Electron affinity
- selenium (Se): 195 kJ/mol
- calcium (Ca): 2.4 kJ/mol
- sulfur (S): 200 kJ/mol
- tantalum (Ta): 32 kJ/mol